Experimental results

formula, source, conventional cell volume
"SiC (2H, P63mc, Z = 2, 300 K)", experimental, "41.4 Å³, or 10.35 Å³ per atom"
"ScAl3C3 (P63/mmc, 14 atoms per cell)", experimental, "163.5 Å³, or 11.68 Å³ per atom"
"HgS (zinc blende, F-43m, 8 atoms per cell)", experimental, "202.5 Å³, or 25.31 Å³ per atom"
"ZrGa3 (I4/mmm, Z = 2, diffraction)", experimental, "137.6 Å³, or 17.21 Å³ per atom"
"ZrW2 (MgCu2 type (C15), Fd-3m, Z = 8)", experimental, "442.2 Å³, or 18.43 Å³ per atom"
"Ba2Ni7F18 (P-1, Z = 1, diffraction)", experimental, "333.8 Å³, or 12.36 Å³ per atom"
"BaMgF4 (Cmc21, 24 atoms per cell, 295 K, powder X-ray diffraction)", experimental, "348.6 Å³, or 14.53 Å³ per atom"
"CeNiIn4 (Cmcm, 24 atoms per cell, single crystal, single-crystal XRD)", experimental, "537.8 Å³, or 22.41 Å³ per atom"
"CuSn (NiAs type, P63/mmc, 4 atoms per cell)", experimental, "77.78 Å³, or 19.44 Å³ per atom"
"C7H7NO3 (P-1, Z = 2, 150 K, diffraction)", experimental, "357.2 Å³, or 9.92 Å³ per atom"
"VGaFeCo (F-43m, Z = 4, polycrystal, 295 K, powder XRD)", experimental, "195.7 Å³, or 12.23 Å³ per atom"
"ZnH16C6N2Cl4O (P212121, Z = 4, 291 K, diffraction)", experimental, "1283 Å³, or 10.69 Å³ per atom"
"LuNi2 (C15 Cu2Mg type, Fd-3m, 24 atoms per cell)", experimental, "355.6 Å³, or 14.82 Å³ per atom"
"BeH8SO8 (I-4c2, 72 atoms per cell, diffraction)", experimental, "683.6 Å³, or 9.49 Å³ per atom"
"BaTiO3 (tetragonal, P4mm, Z = 1, 298 K)", experimental, "64.37 Å³, or 12.87 Å³ per atom"
"CuH8C6N2Cl (C2/c, Z = 8, 200 K, diffraction)", experimental, "1508 Å³, or 10.47 Å³ per atom"
"SrZrO3 (cubic perovskite, Pm-3m, 5 atoms per cell)", experimental, "71.68 Å³, or 14.34 Å³ per atom"
"SrMgF4 (P21, 72 atoms per cell, 298 K, diffraction)", experimental, "958.3 Å³, or 13.31 Å³ per atom"
"Mn3Pt (Pm-3m, Z = 1, diffraction)", experimental, "56.31 Å³, or 14.08 Å³ per atom"
"La3Pd4Ge4 (Immm, 22 atoms per cell, diffraction)", experimental, "463.6 Å³, or 21.07 Å³ per atom"
"BaLiF3 (perovskite, Pm-3m, 5 atoms per cell)", experimental, "63.76 Å³, or 12.75 Å³ per atom"
"TiN (rock-salt, Fm-3m, Z = 4, annealed at 1700 C)", experimental, "76.77 Å³, or 9.60 Å³ per atom"
"FeSi2 (tetragonal, P4/mmm, Z = 1)", experimental, "37.25 Å³, or 12.42 Å³ per atom"
"RbC4O6N5H2 (Pc, 36 atoms per cell, 170 K, diffraction)", experimental, "436.1 Å³, or 12.11 Å³ per atom"
"ZnCMn3 (cubic, Pm-3m, 5 atoms per cell, 298 K)", experimental, "60.42 Å³, or 12.08 Å³ per atom"
"NiH6C6N4 (Pbcn, 68 atoms per cell, 293 K, diffraction)", experimental, "678.4 Å³, or 9.98 Å³ per atom"
"TiFe (Pm-3m, Z = 1, 295 K, powder X-ray diffraction)", experimental, "26.41 Å³, or 13.21 Å³ per atom"
"BaRu2As2 (ThCr2Si2-type tetragonal, I4/mmm, 10 atoms per cell, 300 K, powder XRD)", experimental, "211.2 Å³, or 21.12 Å³ per atom"
"FeC6O2N10H8S2 (C2/c, 116 atoms per cell, 173 K, diffraction)", experimental, "1450 Å³, or 12.50 Å³ per atom"
"FeV2O4 (cubic spinel, Fd-3m, 56 atoms per cell, 298 K)", experimental, "604.2 Å³, or 10.79 Å³ per atom"
"SiBr4 (P21/c, 20 atoms per cell, 147 K, diffraction)", experimental, "678.2 Å³, or 33.91 Å³ per atom"
"TiO2 (anatase, I41/amd, 12 atoms per cell)", experimental, "136.1 Å³, or 11.34 Å³ per atom"